Computed values

Calculations on alpha-CoI2 (P-3m1) with r2SCAN+rVV10 yield an E(lowest collinear) − E(spin spiral) of 0.4 meV per magnetic atom, a spin-spiral wavelength λ of 5 Å, a deviation from collinearity of the nearest mutually rotated spins in the spin spiral of 60 deg and a spin-spiral twist rate q of 658 ° per nm.

Calculations on NbTiBa2O5S (P4mm) (wavelength: 633, thickness: 10) with r2SCAN yield a b* of -10, a chroma C* of 10, a solar-weighted absorptance of a planar surface of 72 %, a luminous transmittance in daylight (10 nm film) of 91 %, a hyperbolic window width ΔE of 0.26 eV and a reflectivity difference ΔR between polarisations at λ = 633 nm of 3 points.

With EAM (force field), we obtain for AgNi (I41/amd) a min. optical phonon freq. at Γ (imag. as negative) of 126.4 cm⁻¹.

Calculations on SrSn2Si2 (P-3m1) with PBEsol (remark: doubtful) yield a mean free path le of conduction electrons at 300 K of 11.10 nm.

With PBEsol, we obtain for β-molybdenum diboride (+1.5% equibiaxial strain in (0001), other strain components zero) a phonon contribution to the basal-plane electrical resistivity at 300 K of 13.96 μΩ·cm, a ρc (phonon-limited, 300 K) of 6.849 μΩ·cm, an electron-phonon mass enhancement parameter λ of 0.386 and a mean free path le of conduction electrons at 300 K of 9.294 nm. Experimentally, unstrained MoB2 (hexagonal, P6/mmm) has a resistivity of 45 μΩ cm. Experimentally, unstrained MoB2 (phase not stated) has a resistivity of 45 μΩ cm (293 K).

Calculations on ordered Hf0.5Ti0.5O2 (I41/amd) with DD-r2SCANH with spin-orbit coupling yield a lowest direct band-to-band transition energy minus band gap in DD-r2SCANH of 0.00 eV.

Calculations on spinel Sc2ZnS4 with r2SCAN+rVV10 yield a formation energy from the elements of -1.9 eV/atom.

Calculations on ZnLa2BaO5 (I4/mcm) with PBEsol yield a total (electronic + ionic) dielectric constant of 33. In experiments on it, the static permittivity is 20.3 (polycrystal, microwave dielectric measurement).